DFT results

Compound  Space group  Case  Method  Cell volume per atom [Å^3/atom]  experiment
kesterite Ag$_2$ZnSnS$_4$  -  -  DFT (PBEsol)  22  -
LiNiF$_2$  C2/m  -  r2SCAN+U  10  -
ZnSe  -  biaxial ε$_∥$ = -1%, (001) plane  DFT (PBEsol)  22  unstrained ZnSe (F-43m): volume = 22.76 Å³/atom (diffraction)
hexagonal ZnS  -  -  DFT (LDA)  19  volume = 19.81 Å³/atom (diffraction)
hcp Y  -  -  RPBE  34  volume = 33.18 Å³/atom (diffraction)
CoPSe  Fdd2  -  DFT (PBEsol)  14  -
Au2O3  Fdd2  -  DFT (r2SCAN)  13  volume = 12.95 Å³/atom (diffraction)
Cs$_2$IrOCl$_5$  Cmcm  -  r2SCAN+rVV10  27  -